First-principles data

1. AlB2-type TiB2 [P6/mmm], -4.5% biaxial strain in the (0001) plane, other dimensions held: WC density of states N(E) averaged over approximately EF ± 0.2 eV 0.114 states/eV per atom, elastic strain energy 86.53 meV/atom, average in-plane stress (σxx + σyy)/2 (tensile > 0) -40.14 GPa
2. GeSiCSn [Pmm2, no. 25], pressure: 15 GPa: DFT (LDA) density of states N(E) averaged over approximately EF ± 0.2 eV 0.230 states/eV per atom, mean Fermi velocity ⟨vF⟩ 8.995 10⁵ m/s
3. WMoGe [I-4m2]: DFT-PBE density of states N(E) averaged over approximately EF ± 0.2 eV 0.728 states/eV per atom
4. C15 HfW2 [Fd-3m], +1% uniaxial strain along [111], other dimensions held: optB88-vdW density of states N(E) averaged over approximately EF ± 0.2 eV 0.434 states/eV per atom
5. Mn2Co4TlGa [R-3m, no. 166]: WC density of states N(E) averaged over approximately EF ± 0.2 eV 0.765 states/eV per atom, spin polarisation in the vicinity of the Fermi level 41.10 %, largest single-site spin moment (m_max) 2.849 μB
6. B2 AuZn [Pm-3m, no. 221]: DFT-PBEsol density of states N(E) averaged over approximately EF ± 0.2 eV 0.233 states/eV per atom, mean Fermi velocity ⟨vF⟩ 15.21 10⁵ m/s, polycrystalline shear modulus in the Voigt-Reuss-Hill approximation 24.45 GPa, modulus of elasticity (Hill average) 69.39 GPa, second-order elastic constant C11 150.6 GPa, second-order elastic constant C12 139.4 GPa; vs experiment: C11 147.4 GPa (single crystal, experiment), C12 133.9 GPa (single crystal, experiment)
7. LaNi2P2 [I4/mmm, no. 139]: DFT-PBE density of states N(E) averaged over approximately EF ± 0.2 eV 0.358 states/eV per atom
8. rocksalt columbium carbide [Fm-3m, no. 225], under uniaxial strain of +0.75% in the [001] direction: DFT-PBEsol density of states N(E) averaged over approximately EF ± 0.2 eV 0.364 states/eV per atom, mean Fermi velocity ⟨vF⟩ 8.144 10⁵ m/s, polarization-averaged intraband plasma energy 7.546 eV, bare in-plane plasma frequency ωp,ab 7.566 eV, ωp ∥ c 7.506 eV, direction-averaged resistivity scaling figure of merit (ρ0λ) 7.103 10⁻¹⁶ Ω m²
9. WGeC2 [P3m1, no. 156], in the WSiC2 lattice: DFT (LDA) density of states N(E) averaged over approximately EF ± 0.2 eV 0.218 states/eV per atom, mean Fermi velocity ⟨vF⟩ 5.443 10⁵ m/s
10. CaAu5 [F-43m, no. 216]: PBE+D3(BJ) density of states N(E) averaged over approximately EF ± 0.2 eV 0.321 states/eV per atom
11. β-molybdenum diboride [R-3m, no. 166]: DFT-r2SCAN density of states N(E) averaged over approximately EF ± 0.2 eV 0.299 states/eV per atom, polarization-averaged intraband plasma energy 6.296 eV, bare in-plane plasma frequency ωp,ab 5.565 eV, ωp ∥ c 7.550 eV, direction-averaged resistivity scaling figure of merit (ρ0λ) 8.812 10⁻¹⁶ Ω m², basal-plane resistivity scaling figure of merit (ρ0λ) 10.45 10⁻¹⁶ Ω m²
12. NbRuPtIr [P4mm, no. 99]: DFT-PBE density of states N(E) averaged over approximately EF ± 0.2 eV 0.731 states/eV per atom, mean Fermi velocity ⟨vF⟩ 4.040 10⁵ m/s